First-principles data

DD-r²SCANH run on Br2INbO (C2, No. 5) finished: calculated minimum direct band gap = 2.555 eV
PBE0 run on As4Ga3In4P3 (R3m, No. 160), +3% strain along [0001], no Poisson relaxation finished: calculated minimum direct band gap = 1.031 eV, E_strain = 9.439 meV atom⁻¹, uniaxial stress (tension positive) = 3.976 GPa
HSE run on ilmenite-type O3SiZn finished: calculated minimum direct band gap = 6.155 eV
B3LYP run on beta-GaSe, under uniaxial strain of +1% in the [0001] direction finished: calculated minimum direct band gap = 2.278 eV, median photon energy of the optical transitions = 5.934 eV [observed: unstrained GaSe (P63/mmc): smallest direct gap = 1.97 eV (powder, diffuse reflectance)]